First-principles data

compound & symmetry & case & expt. & functional & result \\
\hline
C15H15FN2O3 & P-1 & - & - & r2SCAN+rVV10 & conduction-band effective mass 6.90 m_e \\
alpha-WB & - & - & bulk modulus 381 GPa (powder, radial X-ray diffraction in a diamond anvil cell to 36 GPa) & PBEsol, Reuss's bound at 300 K, on the crystal relaxed again in that & B0 350 GPa \\
K3Eu(PO4)2 & P21/m & - & - & r2SCAN & mean K Bader volume 18.1 Å3; mean Eu Bader volume 15.0 Å3; mean P Bader volume 2.8 Å3; mean O Bader volume 15.5 Å3 \\
Ag2GeTe2Se & Cmc21 & temperature: 300 & - & Boltzmann equation in r2SCAN+rVV10 & ⟨Γ/ω⟩ (phonon BTE, r2SCAN, 300 K) 9.42 % \\